Computed values

DFT-PBEsol gives AlB2-type HfB2 [P6/mmm] a mean linear thermal expansion coefficient at 300 K of 4.729 10⁻⁶/K, a mean Grüneisen parameter at 300 K of 1.378, a heat capacity at constant pressure at 300 K of 48.30 J/(mol K) and an entropy at 298.15 K of 41.61 J/(mol K). In experiments on HfB2 (P6/mmm), the linear thermal expansion coefficient is 5.5 10⁻⁶/K (ceramic, mean up to the given temperature), the heat capacity is 49.45 J/(mol K) (298 K) and the standard entropy is 10.2 cal/(mol K) (298 K).
DFT-PBEsol gives rutile GeO2 [P4_2/mnm] a mean linear thermal expansion coefficient at 300 K of 5.593 10⁻⁶/K, a mean Grüneisen parameter at 300 K of 1.224, a heat capacity at constant pressure at 300 K of 52.35 J/(mol K) and an entropy at 298.15 K of 42.30 J/(mol K). When it is measured, the linear thermal expansion coefficient is 4.51 10⁻⁶/K (tetragonal, 300 K, directional average), the Grüneisen parameter is 1.166 (rutile, 293 K, thermal, from Hill average bulk modulus, ultrasonic pulse), the heat capacity is 50.166 J/(mol K) (tetragonal, 298 K) and the standard entropy is 39.71 J/(mol K) (crII, 298.15 K).
PET-OMAD-S (machine-learned potential) predicts that ordered Cd0.75Hg0.25S [Cm] has a mean linear thermal expansion coefficient at 300 K of 2.088 10⁻⁶/K, a mean Grüneisen parameter at 300 K of 0.241, a heat capacity at constant pressure at 300 K of 46.54 J/(mol K) and an entropy at 298.15 K of 77.36 J/(mol K).
DFT-PBEsol predicts that CaCN2 [C2/m] has a mean linear thermal expansion coefficient at 300 K of 9.290 10⁻⁶/K, a mean Grüneisen parameter at 300 K of 0.975, a heat capacity at constant pressure at 300 K of 68.88 J/(mol K) and an entropy at 298.15 K of 70.84 J/(mol K). Experimentally, CaCN2 (F5_1, R-3m) has a heat capacity of 83.2 J/(mol K) (298 K) and a standard entropy of 81.6 J/(mol K) (298 K).
DFT-PBEsol predicts that CsCl-type ZnY has a mean linear thermal expansion coefficient at 300 K of 12.11 10⁻⁶/K, a mean Grüneisen parameter at 300 K of 1.257, a heat capacity at constant pressure at 300 K of 50.62 J/(mol K) and an entropy at 298.15 K of 83.98 J/(mol K).
PET-OMAD-S (machine-learned potential) predicts that InZrN2 [P4/mmm] has a mean linear thermal expansion coefficient at 300 K of 10.84 10⁻⁶/K, a mean Grüneisen parameter at 300 K of 2.207, a heat capacity at constant pressure at 300 K of 85.84 J/(mol K) and an entropy at 298.15 K of 92.52 J/(mol K).
PET-OMAD-S (machine-learned potential) gives NaCl-type HfC (pressure: 4 GPa) a mean linear thermal expansion coefficient at 300 K of 6.038 10⁻⁶/K, a mean Grüneisen parameter at 300 K of 1.711, a heat capacity at constant pressure at 300 K of 38.32 J/(mol K) and an entropy at 298.15 K of 40.90 J/(mol K). As measured, HfC (B1 (NaCl), Fm-3m) at ambient pressure has a linear thermal expansion coefficient of 6.6 10⁻⁶/K (MC_x). As measured, HfC (Fm-3m) at ambient pressure has a heat capacity of 34.43 J/(mol K) (298 K) and a standard entropy of 40.1 J/(mol K) (298 K).
PET-OMAD-S (machine-learned potential) gives TaP [I4_1md] a mean linear thermal expansion coefficient at 300 K of 5.881 10⁻⁶/K, a mean Grüneisen parameter at 300 K of 1.517, a heat capacity at constant pressure at 300 K of 43.66 J/(mol K) and an entropy at 298.15 K of 50.32 J/(mol K).
PET-OMAD-S (machine-learned potential) gives rhombohedral SnCdO3 a mean linear thermal expansion coefficient at 300 K of 9.053 10⁻⁶/K, a mean Grüneisen parameter at 300 K of 1.410, a heat capacity at constant pressure at 300 K of 101.75 J/(mol K) and an entropy at 298.15 K of 112.85 J/(mol K).
DFT-PBEsol predicts that NaCl (pressure: 6 GPa) has a mean linear thermal expansion coefficient at 300 K of 18.14 10⁻⁶/K, a mean Grüneisen parameter at 300 K of 1.392, a heat capacity at constant pressure at 300 K of 47.42 J/(mol K) and an entropy at 298.15 K of 60.46 J/(mol K). Experiment gives NaCl (Fm-3m) at ambient pressure a linear thermal expansion coefficient of 39.7 10⁻⁶/K (293 K), a Grüneisen parameter of 1.63 (derived from expansion, compressibility and heat capacity), a heat capacity of 50.5 J/(mol K) (298.15 K, evaluated compilation) and a standard entropy of 72.13 J/(mol K) (298.15 K).
DFT-PBEsol predicts that Al2RuCo [P4/mmm] has a mean linear thermal expansion coefficient at 300 K of 8.290 10⁻⁶/K, a mean Grüneisen parameter at 300 K of 1.714, a heat capacity at constant pressure at 300 K of 89.92 J/(mol K) and an entropy at 298.15 K of 93.28 J/(mol K).
DFT (LDA) gives rock salt RbI [Fm-3m] a mean linear thermal expansion coefficient at 300 K of 30.95 10⁻⁶/K, a mean Grüneisen parameter at 300 K of 1.491, a heat capacity at constant pressure at 300 K of 51.50 J/(mol K) and an entropy at 298.15 K of 112.96 J/(mol K). Experimentally, it has a linear thermal expansion coefficient of 38 10⁻⁶/K (295 K, compiled room-temperature measurements), a Grüneisen parameter of 1.5 (expansion), a heat capacity of 53.2 J/(mol K) (298.15 K, evaluated compilation) and a standard entropy of 118 J/(mol K) (298.15 K, evaluated compilation).
PET-OMAD-S (machine-learned potential) predicts that B2 OsTi [Pm-3m] has a mean linear thermal expansion coefficient at 300 K of 6.963 10⁻⁶/K, a mean Grüneisen parameter at 300 K of 1.842, a heat capacity at constant pressure at 300 K of 46.34 J/(mol K) and an entropy at 298.15 K of 57.56 J/(mol K).
PET-OMAD-S (machine-learned potential) gives B2 ZnSc [Pm-3m] a mean linear thermal expansion coefficient at 300 K of 13.36 10⁻⁶/K, a mean Grüneisen parameter at 300 K of 1.366, a heat capacity at constant pressure at 300 K of 48.30 J/(mol K) and an entropy at 298.15 K of 70.82 J/(mol K).
DFT-PBEsol gives ordered Mg0.75Zn0.25O [Pm-3m] a mean linear thermal expansion coefficient at 300 K of 11.34 10⁻⁶/K, a mean Grüneisen parameter at 300 K of 1.675, a heat capacity at constant pressure at 300 K of 39.46 J/(mol K) and an entropy at 298.15 K of 32.38 J/(mol K).
DFT-PBEsol gives Nb [Im-3m] a mean linear thermal expansion coefficient at 300 K of 7.152 10⁻⁶/K, a mean Grüneisen parameter at 300 K of 1.665, a heat capacity at constant pressure at 300 K of 25.06 J/(mol K) and an entropy at 298.15 K of 35.57 J/(mol K). Experiment gives Nb (Im-3m) a linear thermal expansion coefficient of 7.3 10⁻⁶/K (273 to 373 K), a Grüneisen parameter of 1.6 (298 K), a heat capacity of 24.2 J/(mol K) (bcc) and a standard entropy of 36.4 J/(mol K) (298.15 K, evaluated compilation).